DFT results

We ran r2SCAN+U on monoclinic MoFeCa2O6 in No. 12 and found that its V/N is 12 A^3/atom. When MoFeCa2O6 (P21/c) is measured, the volume is 11.52 Å³/atom (diffraction). When BaNi in P6$_3$/mmc, no. 194 is calculated with r2SCAN+rVV10, the nearest-neighbour Ni–Ni distance is 2.41 Å and the Ba–Ni nearest-neighbor distance is 3.18 Å.